Calculated properties

revTPSS run on Cu5Mg in F-43m, #216, zinc replacing magnesium, 1-in-4 replacement (remark: doubtful: it includes the strain energy of another functional's geometry) finished: energy of substitution = 0.56 eV
r2SCAN+rVV10 with HSE06 band edges run on Pnma BaCu2S2(100) on P4mm PbTiO3(100) finished: VBO (film − the substrate) = 2.25 eV, CBO (film − the substrate) = 1.42 eV
DFT-r2SCAN run on Sr2Pd6InSi in C2/m finished: 4d orbital population per Pd atom (occupied states) = 9.5, occupied Pd 4d band centre relative to E_F = -2.89 eV, 5s orbital population per In atom (occupied states) = 1.3, occupied In 5s band centre relative to E_F = -6.05 eV, 5p orbital population per In atom (occupied states) = 2.3, occupied In 5p band centre relative to E_F = -2.45 eV
DFT-r2SCAN run on MgLa6Ge2S14 in P3, #143 finished: c_v at 298 K = 0.362 J/(g K)
DFT-r2SCAN run on Ni5Co2V in Fmm2, #42 finished: density of states at the Fermi level = 1.00 per eV per atom
DFT-r2SCAN run on AlCuScY in F-43m, #216 finished: Y 4d partial density of states at the Fermi level per eV per Y atom = 0.81, Sc 3d partial density of states at the Fermi level per eV per Sc atom = 1.07, Cu 3d partial density of states at the Fermi level per eV per Cu atom = 0.16, Al 3p partial density of states at the Fermi level per eV per Al atom = 0.28
DFT-r2SCAN run on CuMgSr in Immm, #71 finished: shortest Cu–Cu distance = 2.33 Å, Mg–Cu nearest-neighbor distance = 2.85 Å, Sr–Cu nearest-neighbor distance = 3.20 Å
DFT-PBEsol run on SrCu2O2 in I41/amd finished: formation energy = -1.40 eV/atom
HSE12 run on scheelite-type scandium vanadate in I4_1/a, #88, sodium replacing scandium, 1-in-4 replacement (remark: doubtful) finished: computed largest spacing between adjacent energy levels near the Fermi level = 1.994 eV [expt.: undoped ScVO4 (I41/amd): optical gap 3.49 eV (77 K, lowest band of the luminescence excitation spectrum)]
DFT-r2SCAN run on CuNiZrMg in F-43m, #216 finished: Zr 4d partial density of states at the Fermi level per eV per Zr atom = 1.45, Ni 3d partial density of states at the Fermi level per eV per Ni atom = 0.64, Cu 3d partial density of states at the Fermi level per eV per Cu atom = 0.20
r2SCAN+rVV10 run on Sc2OI3 in C2/m, #12 finished: 3d orbital population per Sc atom (occupied states) = 1.5, centroid of the occupied Sc 3d PDOS (E_VBM = 0) = -3.54 eV, 2p orbital population per O atom (occupied states) = 4.9, centroid of the occupied O 2p PDOS (E_VBM = 0) = -5.93 eV, 5p orbital population per I atom (occupied states) = 5.3, centroid of the occupied I 5p PDOS (E_VBM = 0) = -3.54 eV
DFT-HSE06 run on Magnéli phase Ti8O15(001) slab, top layer O, then Ti2O, from the bulk band edges finished: conduction band minimum below the vacuum level = 3.43 eV
AMSET without the carriers' screening of phonons (r2SCAN's bands fitted to HSE06's, without spin-orbit coupling) run on Ga2BiSe4 in P4/nnc, #126, temperature: 900, bands: hse06, carriers: electrons, doping: 19 finished: AMSET thermopower at n = 10¹⁹ cm⁻³ and T = 900 K = -574 μV/K, maximum n-type power factor at 900 K (AMSET) = 8.4 μW/(cm K²), n-type PF_max at 900 K (AMSET, best axis) = 12.1 μW/(cm K²), n-type power factor anisotropy at 900 K (AMSET, best-axis peak over worst-axis value at the same doping) = 1.8, zT_max (n-type, 900 K, assumed κ_lat) = 0.58
DFT (LDA) run on AlNiRuTi in F-43m, #216 (remark: doubtful: the average over energy may be far from the value at the Fermi level itself, and can even change the other way) finished: DOS within ~0.2 eV of E_F = 0.721 states/eV per atom
DFT-r2SCAN run on RuY3Ba in Pmma, #51 finished: ρλ along the worst axis = 45.6 ×10⁻¹⁶ Ω m², transport spin polarization = 4 %
r2SCAN+U run on Ce2SiO4Se in Pbcm finished: G = 51.8 GPa, Young modulus = 134 GPa, Poisson ratio (ν) = 0.29, crystallographic density D_x = 5.90 g/cm3, hydrostatic bulk modulus = 105 GPa, elastic anisotropy index Aᵁ = 0.13 [expt.: density 6.01 g/cm³ (orthorhombic, single crystal, 153 K, X-ray)]